DFT results

## rhombohedral sulfur, +2.25% (0001) biaxial strain
rev-vdW-DF2 results
volume: 23 A^3/atom
experimental value: unstrained S (R-3): volume = 24.10 Å³/atom (diffraction)

## AgBr4LiMg (Imma)
HSE06 results
calculated energy gap: 4.1 eV

## BaBrF5Pb2 (P4/nmm)
r2SCAN results
band-gap shift per unit pressure: -44.4 meV/GPa
calculated hydrostatic deformation potential of the gap (dE_g/dlnV): 1.83 eV
calculated volume deformation potential of the minimum direct band gap: 0.43 eV
B: 41.1 GPa

## RhSiTe (P2_1/c)
r2SCAN + SOC results
remark: The undoped crystal's own electrons and holes change the coefficient by 10 μV/K or more up to 10¹⁸ per cm³ at 600 K and up to 10¹⁹ at 900 K, and the second set's often at heavier doping and lower temperature too. Those values hang on the gap, and on giving electrons and holes the same relaxation time. r2SCAN usually makes a gap too narrow. HSE06 gives these bands a gap of 0.95 eV
undoped Seebeck coefficient along the third-best conducting direction at 300 K: -416 μV K⁻¹
undoped Seebeck coefficient along the third-best conducting direction at 600 K: -204 μV K⁻¹
undoped Seebeck coefficient along the third-best conducting direction at 900 K: -113 μV K⁻¹

## Cu7N16Ta7TcTi (C2/m)
r2SCAN results
maximum local magnetic moment: 2.17 μB
μ_0M_s: 0.00 T
energy change from FM to the most stable non-FM ordering: -31 meV per magnetic atom

## HZO (HfZrO4) (Pc), oxygen–zirconium divacancy (V_O–V_Zr), ordered arrangement of the alloy atoms
HSE06 results
remark: the host may rearrange around v_O–v_Zr(+2); a lower state of v_O–v_Zr(+2) may be missing
net spin moment at charge +2: 0 μB

## CaLaO2I (P21/m)
r2SCAN+rVV10 results
formation energy from the elements: -3.1 eV atom⁻¹

## Mg2SiSnSr2 (P2_1/m)
PBEsol results
volume: 27 A^3/atom

## Hg2STe3Zn2 (Pmmm)
r2SCAN results
formation energy from the elements: -0.1 eV atom⁻¹

## Gd5Fe2B6 (R-3m), (01-12) surface, ending in half a plane of Fe over 2 B
r2SCAN results
workfunction: 3.3 eV

## La2Y2TeSe3At4 (Cm)
r2SCAN+D3(BJ) results
volume: 38 A^3/atom

## Ag2MnS6Se2V3 (R3m)
r2SCAN+rVV10 results
maximum local magnetic moment: 3.59 μB
μ_0M_s: 0.35 T
spin polarization ratio at the Fermi energy (absolute value): 90 %
energy change from FM to the most stable non-FM ordering: 42 meV per magnetic atom

## Ti6P2N (C2/m)
r2SCAN results
ratio of absorption cross-section to particle volume for a small sphere suspended in water at wavelengths of 400 to 700 nm: 15 μm²/μm³
ratio of absorption cross-section to particle volume for a small sphere suspended in water at wavelengths of 700 to 1350 nm: 4.9 μm²/μm³

## Co2Ge2La (I4/mmm)
optB88-vdW results
softest optical mode frequency at q = 0 (negative if unstable): 129.2 1/cm

## Ca3Sc8ThO16 (P21)
r2SCAN results
volume: 12 A^3/atom

## chalcopyrite zinc silicon arsenide (I-42d), phosphorus-for-silicon substitution
HSE06 results
ε(0/1+) − Ev: 1.38 eV
donor ionization energy (0/1+): 0.39 eV
acceptor ionization energy (1-/0): 1.47 eV
Ec − ε(1-/0): 0.30 eV

## NbVF6 (I4/mmm), -1% biaxial strain in the (110) plane
MACE-MPA-0 (machine-learned potential) results
remark: doubtful
volume: 17 A^3/atom

## Bi4Rh4Sr3 (I-43m)
r2SCAN+rVV10 results
Bader partial charge averaged over Sr sites: 1.37 e
Bader partial charge averaged over Rh sites: -0.66 e
Bader partial charge averaged over Bi sites: -0.36 e

## CoLaZn2 (Cmcm)
r2SCAN + SOC results
lanthanum orbital moment m_orb for S ∥ c: -0.002 μB
cobalt orbital moment m_orb for S ∥ c: 0.053 μB

## CSeY4 (C2/c)
r2SCAN results
dNN(Y–C): 2.46 Å
dNN(Y–Se): 2.79 Å

## Ba2FeO4 (Pnma)
r2SCAN+U shifted to the HSE06 gap results
calculated absorption onset energy minus bandgap: 0.03 eV
photon energy at which the direct absorption coefficient reaches 10 μm⁻¹: 2.53 eV
direct optical absorption coefficient α at λ = 589 nm: 0.00 per μm
η_max of an ideal 0.5 μm thick solar cell (direct transitions only): 10.9 %

## bixbyite indium(III) oxide (Ia-3), silicon–titanium complex (Si_In–Ti_In)
PBE0 results
ε(2+/3+) − Ev: 0.62 eV

## nickel monoaluminide (NiAl) (C2/m)
r2SCAN results
unscreened free-carrier plasma energy ħω_p: 4.92 eV
lowest principal unscreened plasma frequency: 3.31 eV
lowest volume plasmon energy Ep: 17.84 eV
plasmonic quality factor −ε1/ε2 at 633 nm: 0.36
percentage of solar radiation absorbed by an opaque slab: 40 %
visible light transmittance of a 10 nm film: 37 %

## MgRuSn4 (I4/mcm)
r2SCAN + SOC results
remark: The undoped crystal's own electrons and holes change the coefficient by 10 μV/K or more up to 10²¹ per cm³ at 300 K, up to 10²¹ at 600 K and up to 10²¹ at 900 K, and the second set's often at heavier doping and lower temperature too. Those values, of which some even have their sign reversed, hang on the overlap, and on giving electrons and holes the same relaxation time. HSE06 gives these bands no gap
ratio of electrical conductivity to relaxation time at 300 K without doping: 120 ×10¹⁸ per Ω m s
ratio of electrical conductivity to relaxation time at 600 K without doping: 140 ×10¹⁸ per Ω m s
ratio of electrical conductivity to relaxation time at 900 K without doping: 150 ×10¹⁸ per Ω m s

## CoIn5Y (P4/mmm)
rSCAN results
density of states within about 0.2 eV of the Fermi energy: 0.328 states/eV per atom

## CdSe4Zn3 (P-43m)
HSE06 with spin-orbit coupling results
calculated energy gap: 2.0 eV
experimental value: CdSe4Zn3 (alloy, F-43m): band gap = 2.46 eV (film, 15 K, photoluminescence)

## Ir2La6Pt (P-31m)
r2SCAN results
electric field gradient Vzz at La: -8.68 ×10²¹ V/m²
asymmetry parameter of the electric field gradient at La: 0.84
La quadrupolar coupling constant CQ (absolute value): 43.2 MHz
La NQR frequency ν_NQR (highest line): 8.57 MHz

## CsCuF6Mg (Imma)
r2SCAN results
formation energy relative to the convex hull: 0.0 meV per atom
cohesive energy per atom: 4.06 eV atom⁻¹
mass density: 4.20 g/cm^3

## Au2MgSr6 (Immm)
r2SCAN results
volume: 38 A^3/atom

## As2Ru3 (P-3m1), in the Ru3P2 lattice
PBEsol results
density of states within about 0.2 eV of the Fermi energy: 0.526 states/eV per atom

## Ca3N8WZr3 (R-3m)
r2SCAN results
calculated energy gap: 0.8 eV

## HgK2Se4Sn (I-42m), at a temperature of 300 K
r2SCAN+rVV10 results
median heat-carrier MFP: 10 nm
median group velocity vg of the heat carriers: 1.5 km s⁻¹
median phonon lifetime (heat-carrying modes): 5.8 ps